Tables give the first ionization energy of hydrogen as 1312 kJ/mol. The first ionization energy of helium is 2372 kJ/mol.